Computed values

C$_{13}$H$_{10}$BrN$_5$O$_8$ (space group P1) by r2SCAN+rVV10 -> m$_e$* along a 1.2 mₑ, electron effective mass m* along a direction tilted 27° from the reciprocal axis b* 41 mₑ
Mg$_5$NiAg (space group P4/mmm) by r2SCAN -> Ni-3d N(E$_F$) per eV per Ni atom 0.46, Ag-4d N(E$_F$) per eV per Ag atom 0.023
CdAlBiTe (space group R3m) by r2SCAN -> volume 33.6 A^3/atom
Ba$_2$AgAu$_4$Sb$_3$ (space group P$\bar{4}$m2), (112) slab, terminated by AuSb over Ba$_2$AgAu$_2$Sb by r2SCAN+rVV10 -> surface energy γ 0.73 J/m2
Fe$_5$CoPd$_2$Ni$_2$ (space group P4/mmm), (001) biaxial strain, ε = +2% by HISS -> magnetization M 2.04 μ_B/atom
Rb$_2$VSeCl$_5$ (space group I4mm) by LDA -> calculated electronic band gap 0.51 eV
MoSi2 on Si(110), with segregated S by r2SCAN -> interface energy per unit area 1.50 J/m2
Mg$_4$TiPt$_5$ (space group P4/mmm) by r2SCAN -> unscreened Drude plasma frequency ħω_p 5.36 eV, lowest bare plasma energy over all polarisations 5.01 eV, energy of the lowest plasmon mode 16.22 eV, plasmonic FOM (−Re ε/Im ε) at 633 nm 0.56, solar-weighted absorptance of an optically thick sample 32 %, visible light transmittance of a 10 nm film 27 %
Mo5Cr (space group Cmmm) by r2SCAN -> magnetization M 0.00 μ_B/atom
AuInS2 (space group I-42m) by r2SCAN+rVV10 -> band gap pressure coefficient 11.9 meV/GPa, calculated band-gap deformation potential dE_g/d ln V -0.33 eV, inverse volume compressibility 27.6 GPa
Sc4GaTe3 (space group P2/c) by r2SCAN -> Drude plasma energy ħΩ_p 2.81 eV, root-mean-square Fermi velocity 4.59 ×10⁵ m/s, ρλ 29.2 ×10⁻¹⁶ Ω m², ω$_p$,min 2.60 eV, maximum plasma frequency 2.97 eV, electrical resistivity times electron mean free path (ρ·λ) for transport along the best axis 26.7 ×10⁻¹⁶ Ω m²
Hf3NiRh2Al3 (space group P-62m) by r2SCAN -> Re(ε) at 633 nm 5.9, imaginary part of the relative permittivity at 633 nm 21
copper sulphate (CuSO$_4$) (space group P$\bar{1}$) by r2SCAN -> effective hole mass 11° away from the [011] direction 1.8 mₑ, effective hole mass 20° away from the [1$\bar{1}$0] direction 3.2 mₑ, effective hole mass 13° away from the [11$\bar{1}$] direction 4.3 mₑ
CsMgPdCl6 (space group C2) by r2SCAN+rVV10 shifted to the HSE06 gap -> calculated energy difference ΔE (absorption onset minus band gap) 0.07 eV, photon energy at which the direct absorption coefficient reaches 10 μm⁻¹ 3.07 eV, α$_{dir}$(589 nm) 0.15 per μm, limiting efficiency of a 0.5-micrometre-thick solar cell based on the direct absorption spectrum 7.8 %
La$_2$GaTe (space group R$\bar{3}$m), (11$\bar{2}$0) slab, 6.5 Å thick film by PBEsol -> surface energy γ 0.88 J/m2
AcH$_2$At (space group P$\bar{3}$m1) by r2SCAN+rVV10 -> At 6p orbital occupancy per atom 5.1, centroid of the occupied At 6p PDOS (E$_{VBM}$ = 0) -1.25 eV
half-Heusler LiCdSb by r2SCAN+rVV10 (remark: without LO-TO splitting) -> ω$_{max}$(Γ) 245 1/cm
BaMnBiF (space group P4/nmm) by r2SCAN -> avg. spin mag. moment per Mn (own + induced) 4.68 Bohr magnetons
K$_2$Ti(OH)$_6$ (space group R$\bar{3}$) by r2SCAN+rVV10 -> elastic shear modulus 10.1 GPa, Young's modulus E 27.2 GPa, transverse contraction ratio 0.34, D$_{calc}$ 2.28 g/cm3, inverse volume compressibility 26.8 GPa, A^U 4.1
Cu$_3$AgPb$_2$S$_4$Se$_2$ (space group P1) by HSE06 -> calculated electronic band gap 0.00 eV
B$_4$AsBi$_3$ (space group I$\bar{4}$2m) by vdW-DF3-opt2 -> volume 18.8 A^3/atom
BaCaCu$_2$Zn$_2$ (space group P$\bar{3}$m1) by PBEsol -> volume 22.2 A^3/atom
RbMgInF6 (space group Imma) by HSE06 -> calculated direct band gap 7.01 eV, calculated SOC-corrected band gap 6.90 eV
LaZrNi2 (space group Amm2) by r2SCAN -> electronic DOS in a window of about ±0.2 eV centered on the Fermi energy 0.770 states/eV per atom, ⟨v$_F$⟩ 3.495 10⁵ m/s, Drude plasma energy ħω_p averaged over directions 3.993 eV, ⟨ρλ⟩ (orientational average) 12.43 10⁻¹⁶ Ω m²
Cu$_2$BeGeTe$_4$ (space group I$\bar{4}$), (110) slab, terminated by CuGeTe$_2$ over CuBeTe$_2$, from the bulk band edges by r2SCAN+rVV10 -> conduction band minimum below the vacuum level 4.92 eV
face-centered cubic aluminium by r2SCAN -> frequency of the highest phonon mode 348 1/cm, phonon band center 231 1/cm, equivalent Debye temperature for the first phonon frequency moment 443 K, largest gap in the phonon spectrum 0 1/cm, energy of zero-point lattice vibrations 42.9 meV per atom, constant-volume specific heat capacity at 298 K 0.829 J/g·K [experimental value: Debye temperature 426 K (calorimetric, limit T to 0 K)]
AgCd$_2$GaS$_4$ (space group I$\bar{4}$2m), silicon dopant on a gallium site, growth conditions giving the lowest defect formation energy by r2SCAN with HSE06 band edges -> E$_{form}$ at the VBM (q = +1) -0.91 eV, E$_{form}$ at the VBM (q = 0) 1.17 eV
Sr$_4$Zn (space group I4/m) by PBEsol -> electronic DOS in a window of about ±0.2 eV centered on the Fermi energy 1.189 states/eV per atom, shear modulus (VRH average) 6.44 GPa, isotropic Young's modulus in the Voigt–Reuss–Hill (VRH) scheme 16.92 GPa, elastic stiffness c11 20.93 GPa, elastic stiffness c12 15.63 GPa, elastic stiffness c13 6.94 GPa
CsO3Cl (space group R3m) by r2SCAN -> volume 19.4 A^3/atom [experimental value: volume 19.67 Å³/atom (298 K, diffraction)]
Na$_2$Mg$_3$F$_8$ (space group C2/m) by r2SCAN+rVV10 -> magnetization M 0.00 μ_B/atom
lanthanum hafnium oxide (La$_2$Hf$_2$O$_7$) (space group P2$_1$) by HSE06 -> calculated direct band gap 5.88 eV, calculated SOC-corrected band gap 5.86 eV, calculated direct band gap with SOC 5.86 eV [experimental value: La2Hf2O7 (pyrochlore, Fd-3m): optical gap 5.55 eV (film, indirect, annealed at 950 C, transmittance Tauc plot)]
In5P4Sb (space group I-4) by PBEsol -> min. optical phonon freq. at Γ (imag. as negative) 59.79 1/cm